Computed values

As1 Sc3 Te2 (space group C2/m) by r2SCAN → lightness (L*) 60, a* -1, color parameter b* -3, C* (CIELAB color) 3
In3 Pd2 (space group P-3m1) by PBE → ΔE_f -0.47 eV per atom; vs measured: formation enthalpy -0.5724 eV/atom (powder, 320 K, tin solution calorimetry)